Values from experiment

Researchers measured PNF2 (Cmc21, Z = 4, 217 K, X-ray fibre diffraction) and found that its unit-cell volume is 227.2 Å³, or 14.20 Å³ per atom.

Researchers measured Mn4SiTeCl2O7 (P21/m, Z = 2, 293 K, diffraction) and found that its unit-cell volume is 444.9 Å³, or 14.83 Å³ per atom.

Researchers measured BaNiGe (orthorhombic anti-SnFCl type, Pnma, 12 atoms per cell, 300 K, Pnma setting, X-ray diffraction) and found that its unit-cell volume is 300.3 Å³, or 25.03 Å³ per atom.

Researchers measured C2H4ON6 (Pnn2, 52 atoms per cell, 93 K, diffraction) and found that its unit-cell volume is 519 Å³, or 9.98 Å³ per atom.

Researchers measured MgGaAu2 (P63/mmc, 8 atoms per cell, 297 K, X-ray diffraction) and found that its unit-cell volume is 143.3 Å³, or 17.91 Å³ per atom.

Researchers measured LiFe5O8 (α, inverse spinel, P4332, Z = 4, heated in 1 atm O2 at 850 C, trace alpha-Fe2O3) and found that its unit-cell volume is 581.3 Å³, or 10.38 Å³ per atom.

Researchers measured BaCr2As2 (tetragonal ThCr2Si2 type, I4/mmm, 10 atoms per cell, 300 K, X-ray diffraction) and found that its unit-cell volume is 214.6 Å³, or 21.46 Å³ per atom.

When Be13Y (D2_3, Fm-3c, 112 atoms per cell) is measured, the unit-cell volume is 1074 Å³, or 9.59 Å³ per atom.

When USiO4 (I41/amd, 24 atoms per cell, diffraction) is measured, the unit-cell volume is 306.4 Å³, or 12.77 Å³ per atom.

Researchers measured NaClO3 (NaClO3 type, P213, Z = 4) and found that its unit-cell volume is 281 Å³, or 14.05 Å³ per atom.

Researchers measured DyGe2Pt (Immm, Z = 8, diffraction) and found that its unit-cell volume is 612.4 Å³, or 19.14 Å³ per atom.

Researchers measured NbN (δ, cubic, Fm-3m, Z = 4) and found that its unit-cell volume is 84.76 Å³, or 10.60 Å³ per atom.

Researchers measured Bi2Ir2O7 (cubic pyrochlore, Fd-3m, Z = 8, powder, quoted from earlier report) and found that its unit-cell volume is 1101 Å³, or 12.51 Å³ per atom.

When C11H7Cl3N2O (P-1, 48 atoms per cell, 294 K, diffraction) is measured, the unit-cell volume is 608.1 Å³, or 12.67 Å³ per atom.

Researchers measured ScV6Sn6 (P6/mmm, Z = 1, single crystal, 295 K, single-crystal X-ray diffraction) and found that its unit-cell volume is 238.7 Å³, or 18.36 Å³ per atom.

When Lu (hcp, P63/mmc, 2 atoms per cell) is measured, the unit-cell volume is 58.99 Å³, or 29.50 Å³ per atom.

Researchers measured InSe (rhombohedral, R3m, hexagonal axes, Z = 6) and found that its unit-cell volume is 350.6 Å³, or 29.22 Å³ per atom.

Researchers measured LaSb (NaCl type, Fm-3m, Z = 4, single crystal, 298 K) and found that its unit-cell volume is 274.5 Å³, or 34.31 Å³ per atom.

Researchers measured SiC (6H, P63mc, Z = 6, 298 K) and found that its unit-cell volume is 124.7 Å³, or 10.39 Å³ per atom.

When PrNiO3 (Pnma, Z = 4, diffraction) is measured, the unit-cell volume is 222.4 Å³, or 11.12 Å³ per atom.

When C5H3ON3S (C2/c, Z = 8, 153 K, diffraction) is measured, the unit-cell volume is 1284 Å³, or 12.35 Å³ per atom.

When C3H9BPF3 (P21/m, Z = 2, 100 K, diffraction) is measured, the unit-cell volume is 328.1 Å³, or 9.65 Å³ per atom.

When KCd13 (Fm-3c, 112 atoms per cell, X-ray powder diffraction) is measured, the unit-cell volume is 2630 Å³, or 23.48 Å³ per atom.

Researchers measured Ni3In (γ, D0_19, P63/mmc, 8 atoms per cell) and found that its unit-cell volume is 104.2 Å³, or 13.03 Å³ per atom.